Computed values

Formula & Space group & Theory & Atomic volume [Å³ per atom] & measured \\
\hline
triclinic Bi4O7 & P-1 & DFT (r2SCAN) & 15.6 & volume 15.47 Å³/atom (diffraction) \\